DFT results

CaAgZn2 [R-3m] by GGA-PBEsol (remark: without LO-TO splitting) => highest-frequency Γ mode without LO–TO splitting 202 cm-1
PbTe [P63/mmc], [11-20] axis strained by +1.6%, remaining dimensions unchanged by r²SCAN (remark: without LO-TO splitting) => highest-frequency Γ mode without LO–TO splitting 105 cm-1; vs measured: unstrained PbTe (Fm-3m): highest zone-centre phonon 31.7 cm⁻¹ (a transverse optical mode, at 300 K)
Al3Fe2Ga [C2], +1% biaxial strain in (001), no Poisson relaxation by r²SCAN (remark: without LO-TO splitting) => highest-frequency Γ mode without LO–TO splitting 484 cm-1
CdMnPdTi [Pmmm] by PET-OMat-S (machine-learned potential) (remark: doubtful: it relaxed to a cell whose proportions differ from the given one's by over 8%; without LO-TO splitting) => highest-frequency Γ mode without LO–TO splitting 232 cm-1
rocksalt BaO, (110) biaxial strain, ε = +1% by GGA-PBEsol (remark: without LO-TO splitting) => highest-frequency Γ mode without LO–TO splitting 97 cm-1; vs measured: unstrained BaO (Fm-3m): highest zone-centre phonon 146 cm⁻¹ (infrared TO mode)
GeO2 [I-4m2] by r²SCAN (remark: without LO-TO splitting) => highest-frequency Γ mode without LO–TO splitting 956 cm-1; vs measured: GeO2 (rutile, P42/mnm): highest zone-centre phonon 870 cm⁻¹ (B2g Raman)
B2CaO6Ti [R-3] by r²SCAN (remark: without LO-TO splitting) => highest-frequency Γ mode without LO–TO splitting 1226 cm-1
Ca3MgPNI2 [Pm] by r²SCAN (remark: without LO-TO splitting) => highest-frequency Γ mode without LO–TO splitting 447 cm-1
O3-NaRhO2 [R-3m] by r²SCAN (remark: without LO-TO splitting) => highest-frequency Γ mode without LO–TO splitting 513 cm-1
O6TiV2 [Pmn21] by r2SCAN+U (remark: without LO-TO splitting) => highest-frequency Γ mode without LO–TO splitting 822 cm-1
AlNOZn [Pmc21] by r2SCANh (remark: without LO-TO splitting) => highest-frequency Γ mode without LO–TO splitting 786 cm-1
Al2SSe3Zn [P1] by r²SCAN (remark: without LO-TO splitting) => highest-frequency Γ mode without LO–TO splitting 417 cm-1
AlIrLiNb [F-43m] by optB86b-vdW (remark: without LO-TO splitting) => highest-frequency Γ mode without LO–TO splitting 448 cm-1
MoRu3 [P63/mmc] by r²SCAN (remark: without LO-TO splitting) => highest-frequency Γ mode without LO–TO splitting 236 cm-1
YPb2SbO6 [C2/m] by r²SCAN (remark: without LO-TO splitting) => highest-frequency Γ mode without LO–TO splitting 737 cm-1
HgO8W2Zn3 [P1], +1.2% [001] uniaxial strain by GGA-PBEsol (remark: without LO-TO splitting) => highest-frequency Γ mode without LO–TO splitting 888 cm-1
SeTe2 [P1], +1% biaxial strain in (001), no Poisson relaxation by LDA (remark: without LO-TO splitting) => highest-frequency Γ mode without LO–TO splitting 160 cm-1
Mo2VW3 [P4/mmm] by GGA-PBEsol (remark: without LO-TO splitting) => highest-frequency Γ mode without LO–TO splitting 320 cm-1
BiCu6SbSn2 [P-6m2] by PET-OMAD-S (machine-learned potential) (remark: without LO-TO splitting) => highest-frequency Γ mode without LO–TO splitting 197 cm-1
AlB2-type B2V [P6/mmm] by SevenNet-l3i5 (machine-learned potential) (remark: without LO-TO splitting) => highest-frequency Γ mode without LO–TO splitting 845 cm-1
KBeSb [P-6m2] by GGA-PBEsol (remark: without LO-TO splitting) => highest-frequency Γ mode without LO–TO splitting 508 cm-1
Ba2GeO6Si [P21] by r²SCAN (remark: without LO-TO splitting) => highest-frequency Γ mode without LO–TO splitting 1001 cm-1
C49 Si2Ti, +4.5% [001] uniaxial strain by HSE (remark: without LO-TO splitting) => highest-frequency Γ mode without LO–TO splitting 438 cm-1
Ag2O3 [Fdd2], +1.5% uniaxial strain along [001] by HSE (remark: without LO-TO splitting) => highest-frequency Γ mode without LO–TO splitting 603 cm-1